{"compound": "MnPt8(100) surface", "space_group": "I4/mmm", "system": "top layer a half-occupied layer of Pt, then 3 Pt", "method": "r2SCAN", "E_vac − EF [eV]": 5.44}
{"compound": "Al4Ba7Ge9(131) surface", "space_group": "Fmm2", "system": "top layer Ge, then Ge and Ba", "method": "r2SCAN", "E_vac − EF [eV]": 3.65}
{"compound": "AuGe2In3Yb3(10-10) surface", "space_group": "P-62m", "system": "top layer Yb, then Ge", "method": "r2SCAN", "E_vac − EF [eV]": 3.24}
{"compound": "YMgCu2", "space_group": "P63/mmc", "system": "(10-11) surface, ending in Y over Cu", "method": "r2SCAN", "E_vac − EF [eV]": 2.93}
{"compound": "gamma-Au5Zn8(110) surface", "system": "top layer Au4Zn4, then Zn", "method": "r2SCAN", "E_vac − EF [eV]": 4.72}
{"compound": "BiSbSnTe4", "system": "Ge(Bi) center in a sheet, substitution level 1/4", "method": "HSE06", "remark": "doubtful", "E_vac − EF [eV]": 5.21}
{"compound": "Rh3Sn4(11-20) surface", "space_group": "R-3m", "system": "10.2-Å-thick slab", "method": "r²SCAN+rVV10", "E_vac − EF [eV]": 4.53}
{"compound": "As2Sc5(311) surface", "space_group": "C2/c", "method": "r2SCAN", "E_vac − EF [eV]": 3.55}
{"compound": "Be13Gd(111) surface", "space_group": "Fm-3c", "system": "top layer a half-occupied layer of Be, then a half-occupied layer of Be, a half-occupied layer of Be and 3 Be", "method": "r2SCAN", "E_vac − EF [eV]": 4.57}
{"compound": "AlCu2Ta(110) surface", "space_group": "P4mm", "system": "6.0-Å-thick slab", "method": "HSE06", "E_vac − EF [eV]": 4.32}
{"compound": "Mo5Nb2Ta(100) surface", "space_group": "I4/mmm", "system": "9.0-Å-thick slab", "method": "r²SCAN+SOC", "E_vac − EF [eV]": 4.48}
{"compound": "Ag5Bi4S9(001) surface", "space_group": "I4/mmm", "method": "r²SCAN+rVV10", "E_vac − EF [eV]": 4.62}
{"compound": "Sn3Sr5(112) surface", "space_group": "I4/mcm", "system": "top layer a half-occupied layer of Sr, then Sr", "method": "r2SCAN", "E_vac − EF [eV]": 2.25}
{"compound": "PPt5Sn(001) surface", "space_group": "P4/mmm", "method": "r2SCAN", "E_vac − EF [eV]": 5.67}
{"compound": "hexagonal Sb2Te(01-11) surface", "method": "r²SCAN+rVV10", "E_vac − EF [eV]": 4.28}
{"compound": "EuGa3Pd(001) surface", "space_group": "Cmcm", "system": "top layer 2 Ga, then EuPdGa", "method": "r2SCAN", "E_vac − EF [eV]": 4.19}
{"compound": "AgHoSn(0001) surface", "space_group": "P63mc", "system": "top layer Ag, then Sn", "method": "r2SCAN", "E_vac − EF [eV]": 4.88}
{"compound": "Al11Mn4(10-1) surface", "space_group": "P-1", "method": "r2SCAN", "E_vac − EF [eV]": 4.25}
{"compound": "Pb2S3Sn(001) surface", "space_group": "Immm", "system": "18.6-Å-thick slab", "method": "LDA", "E_vac − EF [eV]": 4.18}
{"compound": "Sc2Rh4InAl", "space_group": "P4/mmm", "system": "(001) surface, ending in half a plane of ScIn over 2 Rh", "method": "r2SCAN", "E_vac − EF [eV]": 3.55}
{"compound": "Al4EuIrSi2(102) surface", "space_group": "P4/mmm", "system": "top layer Al, then Si", "method": "r2SCAN", "E_vac − EF [eV]": 4.32}
{"compound": "Ba3InO", "space_group": "Pm-3m", "system": "(100) surface, ending in Ba2O over BaIn", "method": "r²SCAN+rVV10", "E_vac − EF [eV]": 2.53}
{"compound": "Cu2EuSn2(001) surface", "space_group": "C2/m", "system": "top layer Sn, then Cu", "method": "r2SCAN", "E_vac − EF [eV]": 4.52}
{"compound": "B2Fe4MnP(110) surface", "space_group": "I4/mcm", "system": "top layer 2 Fe, then Mn2P2", "method": "r2SCAN", "E_vac − EF [eV]": 4.27}
{"compound": "Fe3Ni", "space_group": "R-3m", "system": "(0001) surface, 5.7 Å film", "method": "LDA", "E_vac − EF [eV]": 3.92}
{"compound": "CoCuLa2Mg4(102) surface", "space_group": "Amm2", "system": "top layer La, then Mg", "method": "r2SCAN", "E_vac − EF [eV]": 2.98}
{"compound": "AuHfN(100) surface", "space_group": "I4/mmm", "system": "7.7-Å-thick slab", "method": "optB88-vdW", "E_vac − EF [eV]": 3.75}
{"compound": "Ta3W4(110) surface", "space_group": "I4/mmm", "method": "r2SCAN", "E_vac − EF [eV]": 4.80}
{"compound": "filled beta-Mn-type Mo3NPt2(001) surface", "system": "3.4-Å-thick slab", "method": "HSE06", "E_vac − EF [eV]": 4.58}
{"compound": "SrAl4", "space_group": "I4/mmm", "system": "(101) surface, ending in half a plane of Sr over Al", "expt.": "SrAl4 (body-centred tetragonal, I4/mmm): work function 3.05 eV (film, (001) face, UPS secondary electron cutoff)", "method": "r2SCAN", "E_vac − EF [eV]": 2.96}
{"compound": "O3PdRa2(010) surface", "space_group": "Immm", "system": "8.2-Å-thick slab", "method": "LDA", "E_vac − EF [eV]": 3.04}
{"compound": "AlAu2Pd2(101) surface", "space_group": "I4/mmm", "system": "8.6-Å-thick slab", "method": "LDA", "E_vac − EF [eV]": 4.73}